Computed values

Q: What does PBEsol give for scheelite-type CaMoO4 [I41/a] (biaxially strained by -1% in the (001) plane)?
A: The static relative permittivity is 12.
In the lab, unstrained CaMoO4 (scheelite, tetragonal, I41/a) shows a static permittivity of 10.79 (ceramic, microwave dielectric measurement).

Task: estimate the r2SCAN+D3(BJ)-ATM result for tetragonal BaZrO3 [I4/mcm] (strained +1.5% in shear between [110] and [001]).
Answer: static relative permittivity 49
Measurements on unstrained BaZrO3 (perovskite, Pm-3m) find a static permittivity of 40 (ceramic).

Q: What does r²SCAN give for triclinic In2GaAlSbP3 [P1] (remark: doubtful)?
A: The static relative permittivity is 13.

Task: estimate the r²SCAN result for corundum-type In2O3 [R-3c] (-1.5% biaxial strain in the (11-20) plane).
Answer: static relative permittivity 12

Q: What does r2SCAN+D3(BJ) give for rhombohedral Sc2AlGaN4 [R3m]?
A: The static relative permittivity is 39.

Task: estimate the PBEsol result for CdAlGaSe3Te [P1] (+3% biaxial strain in the (100) plane).
Answer: static relative permittivity 11

Task: estimate the r²SCAN result for monoclinic FrCs5H2F4 [C2/m].
Answer: static relative permittivity 9

Task: estimate the r²SCAN result for tetragonal Ca2YW2O8(AsO4) [I41/a].
Answer: static relative permittivity 13

Q: What does PBEsol give for tetragonal CsNbO3 [P4mm]?
A: The static relative permittivity is 30.

Task: estimate the PBEsol result for tetragonal BaScGeF [P4/nmm] (under biaxial strain of +2% in the (110) plane, other dimensions fixed) (remark: doubtful).
Answer: static relative permittivity 22

Q: What does PBEsol give for orthorhombic Rb2PdS2 [Immm] ([100] axis strained uniaxially by +1%)?
A: The static relative permittivity is 9.

Task: estimate the r²SCAN result for rhombohedral ZnSiF6 [R-3].
Answer: static relative permittivity 6

Q: What does r²SCAN give for cubic AlN [F-43m] ([110] axis strained uniaxially by -1%)?
A: The static relative permittivity is 8.
Experimentally, AlN (F-43m) has a static permittivity of 8.07 (film, from the ellipsometric dielectric function).

Q: What does r2SCAN and r2SCAN+rVV10 give for MoTe2 [P-6m2]?
A: The static relative permittivity is 16.
Experiment gives MoTe2 (2H, P63/mmc) a static permittivity of 22.3 (in the basal plane, infrared reflectivity).

Task: estimate the r²SCAN result for ZrFeIrAl [F-43m].
Answer: static relative permittivity 44

Task: estimate the r²SCAN result for rhombohedral BaLa2ZrO6 [R3].
Answer: static relative permittivity 20